{"formula": "Ca₂Ge₃MgPt₄", "sg": "P4̄m2", "xc": "r²SCAN", "computed band gap [eV]": 0.0}
{"formula": "O₂Ti", "sg": "P6₃/mmc", "xc": "rigid-ion Morse (force field)", "cell volume per atom [Å^3/atom]": 23, "observed": "O2Ti (P42/mnm): volume = 10.41 Å³/atom (diffraction)"}
{"formula": "AsBa", "sg": "C2/m", "xc": "r2SCAN+rVV10", "magnitude of the As quadrupole coupling constant [MHz]": 218, "highest As NQR frequency [MHz]": 109}
{"formula": "AuScTe3", "sg": "P1", "xc": "r2SCAN+rVV10", "density [g/cm3]": 7.41, "ΔE vs. competing phases [meV per atom]": 46, "cohesive energy of the solid [eV atom⁻¹]": 3.82, "density of states at the Fermi energy [per eV per atom]": 0.22}
{"formula": "Zn(0001)/Ti-ended Ti₃AlC₂(0001) interface", "xc": "r2SCAN+rVV10", "interfacial work of separation [J/m2]": 3.52, "equilibrium contact angle [degrees]": 0, "interface distance d_int [Å]": 2.27}
{"formula": "Ca2Pt2Sb", "sg": "C2/c", "xc": "r²SCAN", "enthalpy of formation [eV atom⁻¹]": -1.1}
{"formula": "CoZn₆", "sg": "Fm3̄m", "xc": "r²SCAN", "cell volume per atom [Å^3/atom]": 14}
{"formula": "P63mc ZnO(11-20) on Pmc21 InGaN2(100) [wurtzite (11-20)], fit 3", "xc": "r2SCAN+rVV10 with HSE06 band edges", "band offset VBM(ZnO) − VBM(InGaN₂) [eV]": -0.964, "band offset CBM(ZnO) − CBM(InGaN₂) [eV]": -0.0366}
{"formula": "Mg4Rh3Au", "sg": "R-3m", "xc": "r²SCAN", "unscreened Drude plasma frequency ħω_p [eV]": 5.70, "minimum Drude plasma frequency over polarization directions [eV]": 5.60, "lowest plasmon frequency [eV]": 15.08, "plasmonic figure of merit −ε′/ε″ at 633 nm": 0.50, "αs (opaque sample) [%]": 36, "visible light transmittance of a 10 nm film [%]": 28}
{"formula": "As₂Ba₄Mn₂Te₃", "sg": "I4/mmm", "xc": "HSE06", "computed lowest direct bandgap [eV]": 1.42, "computed SOC-corrected band gap [eV]": 1.24}
{"formula": "C10H14N2O4S", "sg": "P-1", "xc": "r2SCAN+rVV10", "electric field gradient Vzz at S [×10²¹ V/m²]": 17.2, "S quadrupolar asymmetry parameter ηQ": 0.62, "magnitude of the S quadrupole coupling constant [MHz]": 28.9, "highest S NQR frequency [MHz]": 15.3}
{"formula": "Li₇Nb₈O₂₄", "sg": "P1", "xc": "r2SCAN shifted to the HSE06 gap", "refractive index (589 nm, 32° from c)": 2.23, "n(589 nm) at 12° from the a axis": 2.29, "index of refraction at 15° to the b-axis for a wavelength of 589 nm": 2.51}
{"formula": "Au₃Ga₄GeLa₂", "sg": "P4̄m2", "xc": "r²SCAN", "imaginary part of the interband dielectric function at 0.5 eV": 76, "imaginary part of the interband dielectric function at 0.75 eV": 42, "imaginary part of the interband dielectric function at 1 eV": 39, "imaginary part of the interband dielectric function at 1.25 eV": 24, "imaginary part of the interband dielectric function at 1.5 eV": 22, "imaginary part of the interband dielectric function at 2 eV": 20}
{"formula": "GeN₂Sr", "sg": "I4̄2d", "xc": "r²SCAN", "cell volume per atom [Å^3/atom]": 14}
{"formula": "Ca₄GeP₄", "sg": "P4₂/nmc", "case": "Cr_Ge, in the growth that favours it most", "xc": "r2SCAN with HSE06 band edges", "remark": "further charges may be stable", "defect formation energy at mid-gap [eV]": 0.17}
{"formula": "CaO₈V₂Zr", "sg": "I4̄m2", "case": "at 300 K", "xc": "r²SCAN", "median mean free path of heat carriers [nm]": 17, "median speed of heat-carrying phonons [km s⁻¹]": 3.5, "median lifetime of heat-carrying phonons [ps]": 3.6}
{"formula": "CaMgSn", "sg": "P6̄2m", "xc": "r²SCAN", "arithmetic mean of the phonon frequencies [cm^-1]": 151, "Debye temperature from the first moment of the phonon density of states [K]": 290, "maximum phonon gap width Δω_max [cm^-1]": 8, "ZPE [meV per atom]": 28.1, "specific heat at constant volume at 298 K [kJ/(kg K)]": 0.389}
{"formula": "Br₄PbRa", "sg": "P4/mmm", "xc": "r2SCAN+rVV10", "enthalpy of formation [eV atom⁻¹]": -1.7}
{"formula": "alpha-Zn3(PO4)2", "sg": "C2/c", "case": "holes", "xc": "HSE06 with spin–orbit coupling", "peak thermoelectric power factor per relaxation time at room temperature [×10¹⁰ W/(m K² s)]": 7.4, "peak thermoelectric power factor per relaxation time at 600 K [×10¹⁰ W/(m K² s)]": 13, "peak thermoelectric power factor per relaxation time at 900 K [×10¹⁰ W/(m K² s)]": 16}
{"formula": "AsNbNi", "sg": "Pnma", "xc": "r2SCAN with spin–orbit coupling", "remark": "The undoped crystal's own electrons and holes change the coefficient by 10 μV/K or more up to 10²¹ per cm³ at 300 K, up to 10²¹ at 600 K and up to 10²¹ at 900 K, and the second set's often at heavier doping and lower temperature too. Those values, of which some even have their sign reversed, hang on the overlap, and on giving electrons and holes the same relaxation time. r2SCAN can close a real gap. HSE06 gives these bands no gap", "S (undoped, τ ∝ 1/DOS, 300 K) [μV/K]": -7, "S (undoped, τ ∝ 1/DOS, 600 K) [μV/K]": -10, "S (undoped, τ ∝ 1/DOS, 900 K) [μV/K]": -10}
{"formula": "Cu₂HgO₄", "sg": "I4₁/a", "case": "Cuᵢ", "xc": "r2SCAN with HSE06 band edges", "remark": "further charges may be stable", "(1+/2+) charge transition level above the VBM [eV]": 0.88, "(1+/2+) charge transition level below the CBM [eV]": 0.73}
{"formula": "LiMoO₄Rb", "sg": "Cc", "xc": "r2SCAN with the gap of HSE06, with independent particles", "optical constant k of the film at 532 nm": 0.00, "film refractive index at 532 nm": 1.75}
{"formula": "AgLaSb", "sg": "P6₃/mmc", "xc": "AM05", "DOS near EF (about ±0.2 eV) [states/eV per atom]": 0.661}
{"formula": "Cl₂HgIn₂", "sg": "P2₁/m", "xc": "r2SCAN+rVV10", "enthalpy of formation [eV atom⁻¹]": -0.8}